Computed values

Calculations on CdPb3F8 in Pm-3m with PBE yield a mean electronic relative permittivity of 3.245, a long-wavelength refractive index (mean over directions) of 1.802 and a birefringence (extraordinary less ordinary index) of 0.000.
Calculations on CdZn2SeTe2 in I-4m2 with PBEsol (remark: doubtful) yield a mean electronic relative permittivity of 9.082, a mean lattice thermal conductivity at 300 K of 4.712 W/(m K), a lattice thermal conductivity across the c axis at 300 K of 5.242 W/(m K), a mean lattice thermal conductivity at 300 K with a single isotope of each element of 4.813 W/(m K) and a long-wavelength refractive index (mean over directions) of 3.014.
Calculations on TiSiO4 in Cmmm with PBEsol (remark: doubtful) yield a mean electronic relative permittivity of 5.740 and a long-wavelength refractive index (mean over directions) of 2.396.
With PBEsol, we obtain for Ca4S3O in Pm-3m a mean electronic relative permittivity of 5.051, a long-wavelength refractive index (mean over directions) of 2.248 and a birefringence (extraordinary less ordinary index) of 0.000.
With PBEsol, we obtain for InBN2 in P-4m2 (remark: doubtful) a mean electronic relative permittivity of 8.492 and a long-wavelength refractive index (mean over directions) of 2.914.
With PBEsol, we obtain for magnesium germanium nitride in R-3m (keeping the MgSnN2 lattice) (remark: doubtful) a mean electronic relative permittivity of 8.075 and a long-wavelength refractive index (mean over directions) of 2.842.
Calculations on copper(I) oxide in Pn-3m (at a pressure of 10 GPa) with PBEsol (remark: doubtful) yield a mean electronic relative permittivity of 11.13 and a long-wavelength refractive index (mean over directions) of 3.336. As measured, Cu2O (Pn-3m) at ambient pressure has an electronic permittivity of 6.46. As measured, Cu2O (cuprite, Pn-3m) at ambient pressure has a refractive index of 2.849 (at 671 nm).
Calculations on lithium tantalum niobium oxide (Li2TaNbO6) in R-3 with PBEsol yield a mean electronic relative permittivity of 5.906, a long-wavelength refractive index (mean over directions) of 2.430 and a birefringence (extraordinary less ordinary index) of 0.110.
With PBEsol, we obtain for potassium sodium chloride (K2NaCl3) in P-3m1 (biaxial ε_∥ = +2.4%, (0001) plane) a mean electronic relative permittivity of 2.376, a long-wavelength refractive index (mean over directions) of 1.542 and a birefringence (extraordinary less ordinary index) of 0.000.
With PBEsol, we obtain for tetragonal hafnia a mean electronic relative permittivity of 5.133 and a long-wavelength refractive index (mean over directions) of 2.266. Measurements on HfO2 (phase not stated) find an electronic permittivity of 4 (from refractive index squared) and a refractive index of 1.95 (infrared).
With PBEsol, we obtain for zinc silicon nitride in P3m1 (remark: doubtful) a mean electronic relative permittivity of 5.886 and a long-wavelength refractive index (mean over directions) of 2.426. In experiments on ZnSiN2 (Pna21), the refractive index is 2.18 (film, at 676.4 nm, in the basal plane, TM guided mode, assumed to be n_y).
Calculations on InAl2P2Sb in I-4m2 with PBEsol (remark: doubtful) yield a mean electronic relative permittivity of 10.68 and a long-wavelength refractive index (mean over directions) of 3.268.